Simulation summary

Crystal & Space group & System & Functional & Remark & Sommerfeld coefficient γ [mJ/(mol K²)] & observed \\
\hline
TiZrSeTe3 & Pm & - & PBEsol+DMFT & - & 4.512 & - \\
Ti6CrNi5 & Cmmm & - & PBEsol+DMFT & - & 41.04 & - \\
CaFeSn3 & I4mm & - & PBEsol+DMFT & - & 19.875 & - \\
NiCoWSi3 & Pmm2 & - & PBEsol+DMFT & - & 13.074 & - \\
Ni4Ir & - & (100) surface slab, about 8 Å thick ({310} on the underlying cubic axes) & PBEsol+DMFT & - & 55.50 & - \\
NbMo2HfN4 & Pmm2 & - & PBEsol+DMFT & - & 7.776 & - \\
PtRu3 & Pm-3m & - & PBEsol+DMFT & - & 12.964 & - \\
beta-nickel monoaluminide (NiAl) & - & - & PBEsol+DMFT & - & 1.996 & - \\
TiV2Co6Sn3 & Immm & at 8 GPa & PBEsol+DMFT & - & 111.64 & - \\
L12 Pd3V & - & +1.6% biaxial strain in the (111) plane & PBEsol+DMFT & not the ground state & 76.64 & - \\
MoTa4Zr & Amm2 & -3% biaxial strain in the (010) plane & PBEsol+DMFT & - & 20.226 & - \\
NbZrSb & I4/mmm & - & PBEsol+DMFT & - & 4.095 & - \\
CoLaBaS4 & I4mm & - & PBEsol+DMFT & - & 8.687 & - \\
Ni5Co & C2/m & +1% biaxial strain in the (001) plane & PBEsol+DMFT & - & 144.48 & - \\
Cu8Co & I4/mmm & - & PBEsol+DMFT & - & 48.186 & - \\
A15 IrTi3 & - & +1.2% biaxial strain in the (001) plane & PBEsol+DMFT & - & 15.564 & IrTi3 (Pm-3n): Sommerfeld coefficient 22.48 mJ/(mol K²) (from the heat capacity, on a polycrystal) \\